1. NiAgCu3 (Imm2), +3% biaxial strain in the (001) plane, other dimensions held: HSE06 theoretical E<sub>gap</sub> 0.00 eV
2. AuInGeSe4 (I-4): r2SCAN theoretical E<sub>gap</sub> 0.79 eV
3. Ba3BiO (Pm-3m), +2% biaxial strain in the (111) plane, other dimensions held: PBEsol theoretical E<sub>gap</sub> 0.00 eV
4. LiSn4Te7 (P-3m1): r2SCAN+rVV10 theoretical E<sub>gap</sub> 0.00 eV
5. Sr6ScAl(BO3)6 (R-3): r2SCAN theoretical E<sub>gap</sub> 5.37 eV
6. C12H12N4O3 (P-1): HSE06 theoretical E<sub>gap</sub> 2.86 eV
7. Y2CoWO6 (R-3), on the lattice of Y2CoCrO6: HSE06 (remark: doubtful) theoretical E<sub>gap</sub> 1.00 eV
8. CuAs<sub>11</sub>S<sub>12</sub>Br<sub>12</sub> (#1): HSE06+D3 theoretical E<sub>gap</sub> 0.95 eV
9. CoNiAgO<sub>4</sub> (#11): HSEsol theoretical E<sub>gap</sub> 1.50 eV
10. CrPdAs (P-62m), (10-10) surface, 11.2 Å film: PBEsol theoretical E<sub>gap</sub> 0.00 eV
11. SnAl<sub>4</sub>Sb<sub>2</sub>Se (#121): SCAN+rVV10 theoretical E<sub>gap</sub> 1.16 eV
12. Hg<sub>5</sub>Pb<sub>3</sub>Te<sub>8</sub> (#156): CAM-B3LYP theoretical E<sub>gap</sub> 2.67 eV
13. CdI2-type GeI2 (P-3m1), on the r2SCAN+rVV10 structure: G₀W₀@r2SCAN, plus r2SCAN's shift by spin-orbit coupling theoretical E<sub>gap</sub> 2.74 eV [measured: band gap = 2.59 eV (optical measurement)]
14. TbRbSe<sub>2</sub> (#166): r2SCAN0 (remark: 4f levels left out) theoretical E<sub>gap</sub> 3.65 eV
15. SnAg<sub>3</sub>F<sub>7</sub> (#8): HSE06 theoretical E<sub>gap</sub> 2.88 eV
16. barium metasilicate (#166), ε = -4.5% along [1-100], all other strain components zero: M05-2X theoretical E<sub>gap</sub> 9.75 eV
17. MgNi2Al (Fm-3m): PBEsol theoretical E<sub>gap</sub> 0.00 eV
18. Mo<sub>4</sub>WTa<sub>5</sub>(110) surface (#123), 6.8 Å slab: HISS theoretical E<sub>gap</sub> 0.00 eV
19. W<sub>4</sub>BaO<sub>12</sub> (#229): HSE06 theoretical E<sub>gap</sub> 0.00 eV
20. InSiTe<sub>3</sub> (#162), isolated sheet, 3-layer-thick film: HSE06+D3 theoretical E<sub>gap</sub> 1.18 eV
21. Mn<sub>3</sub>SbP<sub>4</sub>O<sub>16</sub> (#6): HSE06 theoretical E<sub>gap</sub> 1.25 eV
22. Cd<sub>3</sub>PCl<sub>3</sub> (#164): HSE06 theoretical E<sub>gap</sub> 2.92 eV [measured: Cd3PCl3 (phase not stated): optical gap = 2.7 eV (UV-visible absorption)]
23. Sn<sub>2</sub>NpK<sub>3</sub>Te<sub>6</sub> (#12): HSE06 theoretical E<sub>gap</sub> 0.00 eV
24. Zn<sub>3</sub>PtBa (#107): LDA theoretical E<sub>gap</sub> 0.00 eV